r2SCAN+rVV10 gives LiSO3Cl (C2/m) a vibrational free energy (50 K) of 83 meV/atom, a vibrational free energy (100 K) of 80 meV/atom, a vibrational free energy (200 K) of 67 meV/atom, a vibrational free energy (298 K) of 47 meV/atom, a vibrational free energy (600 K) of -46 meV/atom and a vibrational free energy (1000 K) of -222 meV/atom.
BLYP gives matlockite-type BaClF (P4/nmm) a lattice constant a of 4.497 Å and a lattice constant c of 7.459 Å. In experiments on BaClF (P4/nmm), a = 4.39, c = 7.23 Å (E0_1 type).
r²SCAN predicts that CuAuAl2O4 (P-6m2) (T/K = 300) has a lattice thermal conductivity of 35 W/(m K), an isotopically pure lattice thermal conductivity of 35 W/(m K), a lattice thermal conductivity in 100 nm grains of 21 W/(m K), a lattice thermal diffusivity of 12 mm²/s, an isochoric heat capacity of 2.84 MJ/(m³ K) and a heat capacity weighted anharmonic linewidth percent of frequency of 1.2.
GGA-PBEsol predicts that Ag2Cu2Al5In3 (Fmm2) has a bulk modulus of 81 GPa.
r2SCAN shifted to the HSE06 gap gives BaCuAs2O7 (P21/c) an onset of direct absorption at 1 per μm of 4.40 eV, a calculated onset above band gap of 0.05 eV, an onset of direct absorption at 10 per μm of 4.44 eV, a direct absorption at 589 nm of 0.00 per μm and an efficiency of an ideal solar cell 0.5 μm thick by direct absorption of 0.0 %.
HSE predicts that K3PmEr2Te6 (C2/m) (remark: 4f levels left out) has a calculated least direct gap of 2.59 eV, a calculated band gap with spin-orbit coupling of 1.61 eV and a calculated least direct gap with spin-orbit coupling of 2.46 eV.
HSE06+D3 gives VPO5 (P4/nmm) an onset of strong absorption (10 per μm) of 3.696 eV, a reflectance at 589 nm of 10.81 %, a refractive index at 589 nm of 1.980, an extinction coefficient at 589 nm of 0.000, a refractive index at 193 nm of 2.161 and an extinction coefficient at 193 nm of 0.833.
r²SCAN predicts that PuPt4Ag (F-43m) has a nearest neighbours (Pt–Pt) of 2.66 Å, a nearest neighbours (Pt–Ag) of 3.13 Å and a nearest neighbours (Pu–Pt) of 3.14 Å.
r²SCAN gives EuTiCr3As5 (P-6m2) (remark: the magnetic order is undecided) a largest atomic moment of 6.68 μB, a magnetisation of 0.00 T, a size of the spin polarisation at Fermi level of 0.00 % and a lead of parallel spins over the best other order of -71 meV per magnetic atom.
r2SCAN+rVV10 gives FrGdMnSe3 (Cmcm) an energy above hull of 0.0 meV/atom, a density of 5.93 g/cm³ and a formation energy with spin-orbit coupling of -1.654 eV/atom.
r²SCAN gives Ta2Pd3S8 (Pbam) a mean Bader basin volume (Pd) of 16.5 Å³, a mean Bader basin volume (Ta) of 11.7 Å³ and a mean Bader basin volume (S) of 24.7 Å³.
GGA-PBEsol gives hexagonal LiMnBO3 (remark: not the ground state) a largest spin moment on one atom of 4.156 μB.
r2SCAN+rVV10 predicts that C26H36NiO4P2 (P-1) has an energy above hull of 160 meV/atom, a cohesive energy of 4.66 eV/atom and a density of 1.40 g/cm³.
SevenNet-0 (machine-learned potential) predicts that Ba5SrSO5 (Cm) has a bulk modulus of 49 GPa.
RPA@PBEsol predicts that ScPtPd2 (P4/mmm) (remark: doubtful: it includes the strain energy of another functional's geometry) has a formation energy of -1.0 eV per atom.
HSE predicts that C14H11Cl2NO (Cc) has a calculated band gap of 4.4 eV.
r²SCAN predicts that Nb2CrFe (P4/mmm) has a formation energy of 0.1 eV per atom.
HSE06+D3 predicts that C6H4F8N2O6 (P-1) (under an applied pressure of 1 GPa) has a volume of 10 Å³ per atom. In the lab, C6H4F8N2O6 (P-1) at ambient pressure shows a volume of 11.69 Å³/atom (293 K, diffraction).
r²SCAN gives LaAu3Sc4O12 (Im-3) a mean longitudinal polar phonon of 60 meV.
vdW-DF-cx gives AuNi2InSb (P3m1) a volume of 17 Å³ per atom.
HSE06 + spin-orbit coupling predicts that n-type carriers in BaSrHf2O6 (I-42m) has a highest power factor over relaxation time (300 K) of 7.4 ×10¹⁰ W/(m K² s), a highest power factor over relaxation time (600 K) of 28 ×10¹⁰ W/(m K² s) and a highest power factor over relaxation time (900 K) of 57 ×10¹⁰ W/(m K² s).
PET-OMat-S+D3(BJ) (machine-learned potential) predicts that LaAuSe2 (Pnnm) (-4.5% biaxial strain parallel to (010), zero out-of-plane strain) has an energy relative to the unstrained cell of 33.54 meV/atom and a mean in-plane stress, positive in tension of -4.840 GPa.
r²SCAN predicts that LaPdGa6 (P4/mmm) has a rms displacement along one axis at 0 K (La) of 0.038 Å, a rms displacement along one axis at 0 K (Pd) of 0.039 Å and a rms displacement along one axis at 0 K (Ga) of 0.045 Å.
r²SCAN gives Mo3Mn3B4 (Amm2) a shear modulus of 184 GPa, a Young's modulus of 443 GPa, a Poisson ratio of 0.20, a density of 8.02 g/cm³, a hydrostatic bulk modulus of 249 GPa and a universal anisotropy index of 0.16.